DFT results

At the r²SCANh level, ZnMoN2 (space group P63/mmc) (remark: without LO-TO splitting) shows a top optical phonon of 756 cm⁻¹.
At the PET-MAD-S 1.6 (machine-learned potential) level, Y4AsC2Se (space group P2/m) (remark: without LO-TO splitting) shows a top optical phonon of 446 cm⁻¹.
According to PET-OMAD-S (machine-learned potential), Ge2 Pt1 (space group Pnnm) (remark: without LO-TO splitting) has a top optical phonon of 234 cm⁻¹.
According to r²SCAN+D3(BJ), ordered BCl0.5Br2.5 (space group Pm) (at 4 GPa) (remark: without LO-TO splitting) has a top optical phonon of 901 cm⁻¹.
According to r2SCAN meta-GGA, Cd1 O6 Sn1 Te1 (space group P312) (remark: without LO-TO splitting) has a top optical phonon of 684 cm⁻¹.
According to HSE06 hybrid DFT, Ag2 Ba1 P4 (space group Fddd) (remark: without LO-TO splitting) has a top optical phonon of 461 cm⁻¹.
At the PET-MAD-S 1.6 (machine-learned potential) level, Al1 Cs1 Si1 (space group P-6m2) (remark: without LO-TO splitting) shows a top optical phonon of 434 cm⁻¹.
At the r²SCAN+rVV10 level, Cr1 S2 Se4 V2 (space group P3m1) (remark: has imaginary modes; without LO-TO splitting) shows a top optical phonon of 366 cm⁻¹.
At the PET-MAD-S 1.6 (machine-learned potential) level, C3 N1 Sc5 (space group P63mc) (remark: without LO-TO splitting) shows a top optical phonon of 620 cm⁻¹.
According to DFT (PBEsol), In3 Pd2 (space group P-3m1) (+2% uniaxial strain along [11-20], other dimensions held) (remark: doubtful: the k-mesh, or the interpolation on it, may be too coarse; without LO-TO splitting) has a top optical phonon of 176 cm⁻¹.
According to r2SCAN meta-GGA, Rh1 V1 (space group Pmma) (on the lattice of CrRh) (remark: without LO-TO splitting) has a top optical phonon of 303 cm⁻¹.
According to DFT (PBEsol), ordered MgSn0.75Ge0.25N2 (space group P1) (remark: without LO-TO splitting) has a top optical phonon of 693 cm⁻¹.
According to r2SCAN meta-GGA, P5 Pr1 (space group P21/m) (remark: without LO-TO splitting) has a top optical phonon of 500 cm⁻¹.
According to PET-MAD-S 1.6 (machine-learned potential), Ag2CdGeSe2Te2 (space group C2) (+1% uniaxial strain along [010]) (remark: without LO-TO splitting) has a top optical phonon of 245 cm⁻¹.
At the r²SCAN+rVV10 level, S4 Te3 Y4 (space group C2/m) (remark: without LO-TO splitting) shows a top optical phonon of 327 cm⁻¹.
According to PET-OMAD-S (machine-learned potential), Pb6 S1 Se5 (space group C2/m) (remark: without LO-TO splitting) has a top optical phonon of 160 cm⁻¹.
At the SevenNet-0+D3(BJ) (machine-learned potential) level, CClN (space group I4mm) (remark: without LO-TO splitting) shows a top optical phonon of 2258 cm⁻¹. In the lab, CClN (Pmmn) shows a highest zone-centre phonon of 2210 cm⁻¹ (polycrystal, 78 K, Raman).
According to HSE06 hybrid DFT, NiAs-type PtSn (+1.5% biaxial strain in the (0001) plane) (remark: without LO-TO splitting) has a top optical phonon of 196 cm⁻¹.
At the DFT (PBEsol) level, ordered InTe0.5S0.5 (space group Pmn21) (-1% uniaxial strain along [001]) (remark: doubtful: it relaxed to a cell whose proportions differ from the given one's by over 8%; without LO-TO splitting) shows a top optical phonon of 289 cm⁻¹.
At the DFT-LDA level, L12 NbRu3 (space group Pm-3m) (+2% uniaxial strain along [001], other dimensions held) (remark: without LO-TO splitting) shows a top optical phonon of 202 cm⁻¹.
According to r2SCAN meta-GGA, Bi3 O7 Sn1 (space group C2221) (remark: has imaginary modes; without LO-TO splitting) has a top optical phonon of 696 cm⁻¹.
According to r2SCAN meta-GGA, Ca1 O6 Ta2 (space group P42/mnm) (remark: without LO-TO splitting) has a top optical phonon of 881 cm⁻¹.
According to DFT (PBEsol), Li1 Ru1 Si1 Ta1 (space group F-43m) (remark: without LO-TO splitting) has a top optical phonon of 473 cm⁻¹.
According to PET-OMat-S (machine-learned potential), Mg6PtAg (space group I4/mmm) (remark: without LO-TO splitting) has a top optical phonon of 271 cm⁻¹.